Calculated properties

RhIrCuSn (F-43m), element: Sn by r2SCAN, harmonic, at constant volume → harmonic vibrational heat capacity at 298 K calculated with r2SCAN 95.2 J/(mol K)
cubic caesium cadmium bromide (CsCdBr3), temperature: 300 by self-consistent phonons (a learned potential corrected by r2SCAN, on DFT's structure as the potential relaxed it when warm) → SCPH vibrational entropy S_vib at 300 K (r2SCAN-corrected potential) 266.0 J/(mol K), SCPH stabilisation temperature with a machine-learned force field corrected to the r2SCAN level 30 K
Mg2Ge (Pnma), element: Ge by r2SCAN, harmonic, at constant volume → harmonic vibrational heat capacity at 298 K calculated with r2SCAN 69.9 J/(mol K) [observed: Mg2Ge (Fm-3m): heat capacity = 16.62 cal/(mol K) (298 K)]
LiBiSb₂ (P4/mmm) by PBEsol, harmonic → top-to-bottom frequency ratio of the lowest-lying gap in the PBEsol phonon spectrum (1 when there is no gap) 1.93, PBEsol zero-point energy 21.9 meV/atom, vibrational contribution to the entropy at T = 298 K from DFT-PBEsol 181.6 J/(mol K)
ZrPtSi (F-43m) by PBEsol, quasi-harmonic to first order, at constant pressure → molar heat capacity C_p at 300 K using the PBEsol functional 69.3 J/(mol K)
ordered Ta₀.₅Nb₀.₅P (Pc) by DFT-PBEsol → mean linear expansion coefficient α at 300 K 5.101 10⁻⁶/K, macroscopic Grüneisen parameter at 300 K 1.392, C_p(300 K) 43.04 J/(mol K), entropy (298.15 K) 45.24 J/(mol K)
TlLuSe2 (R-3m) by r2SCAN+rVV10, harmonic, at constant volume → harmonic vibrational heat capacity at 298 K calculated with r2SCAN 97.2 J/(mol K)
ordered Sr₂.₅Ca₀.₅NBi (I4/mmm) by PET-OMAD-S (machine-learned potential) → mean linear expansion coefficient α at 300 K 11.57 10⁻⁶/K, macroscopic Grüneisen parameter at 300 K 1.139, C_p(300 K) 119.05 J/(mol K), entropy (298.15 K) 198.00 J/(mol K)
YNi₂P₂ (I4/mmm) by DFT-PBEsol → lowest ω_opt(Γ) (< 0 if imaginary) 143.9 cm^-1, mean linear expansion coefficient α at 300 K 11.33 10⁻⁶/K, macroscopic Grüneisen parameter at 300 K 2.013, C_p(300 K) 114.65 J/(mol K), entropy (298.15 K) 132.50 J/(mol K)
Li3YSb2 (P-3m1), element: Sb by PBEsol, harmonic, at constant volume → harmonic C_v(298 K) from PBEsol 134.4 J/(mol K)
cubic zinc(II) selenide (ZnSe), under an applied pressure of 2 GPa by DFT-PBEsol → mean linear expansion coefficient α at 300 K 5.364 10⁻⁶/K, macroscopic Grüneisen parameter at 300 K 0.669, C_p(300 K) 47.20 J/(mol K), entropy (298.15 K) 71.48 J/(mol K) [observed: ZnSe (F-43m) at ambient pressure: heat capacity = 48.4 J/(mol K) (Kodak Irtran 4); ZnSe (zincblende, F-43m) at ambient pressure: linear thermal expansion coefficient = 7.6 10⁻⁶/K, Grüneisen parameter = 0 (low-temperature limit, from thermal expansion); ZnSe (α, F-43m) at ambient pressure: standard entropy = 71.94 J/(mol K) (298.15 K, third law, selected value, low-temperature heat capacity)]
TaIrGe (F-43m), element: Ge by PBEsol, harmonic → top-to-bottom frequency ratio of the lowest-lying gap in the PBEsol phonon spectrum (1 when there is no gap) 1.06, PBEsol zero-point energy 31.3 meV/atom, vibrational contribution to the entropy at T = 298 K from DFT-PBEsol 97.2 J/(mol K), Ge-projected mean phonon frequency from PBEsol 193 cm^-1, average force constant of the Ge atoms from DFT-PBEsol 166 N/m, DFT-PBEsol per-axis ⟨u²⟩^(1/2) of Ge at T = 0 K 0.0363 Å
NbO (niobium monoxide) (Pm-3m), under an applied pressure of 3 GPa by PET-OMAD-S (machine-learned potential) → lowest ω_opt(Γ) (< 0 if imaginary) 145.2 cm^-1, mean linear expansion coefficient α at 300 K 5.374 10⁻⁶/K, macroscopic Grüneisen parameter at 300 K 1.458, C_p(300 K) 40.78 J/(mol K), entropy (298.15 K) 42.26 J/(mol K) [observed: NbO (Pm-3m) at ambient pressure: linear thermal expansion coefficient = 4.8 10⁻⁶/K (295 to 1123 K, quoted in a table), heat capacity = 9.86 cal/(mol K) (298 K), standard entropy = 48.1 J/(mol K) (298 K)]
ordered Zn₀.₇₅Cd₀.₂₅S (P-43m) by DFT-PBEsol → mean linear expansion coefficient α at 300 K 6.046 10⁻⁶/K, macroscopic Grüneisen parameter at 300 K 0.737, C_p(300 K) 45.50 J/(mol K), entropy (298.15 K) 62.14 J/(mol K)
O3-NaCoO2 (R-3m) by a learned potential, harmonic, at constant volume, on a structure that the potential relaxed and DFT didn't → lattice specific heat C_v at 298 K (harmonic phonons, ML potential) 72.0 J/(mol K)
rock-salt zinc(II) oxide (ZnO) (Fm-3m) by PET-OMAD-S (machine-learned potential) → mean linear expansion coefficient α at 300 K 18.17 10⁻⁶/K, macroscopic Grüneisen parameter at 300 K 2.614, C_p(300 K) 45.08 J/(mol K), entropy (298.15 K) 48.36 J/(mol K) [observed: ZnO (Fm-3m): linear thermal expansion coefficient = 15.9 10⁻⁶/K (nanostructure, 298 K, X-ray powder diffraction); ZnO (wurtzite, P63mc): heat capacity = 41 J/(mol K); ZnO (zincite, P63mc): Grüneisen parameter = 0.814 (298 K), standard entropy = 43.64 J/(mol K) (298 K)]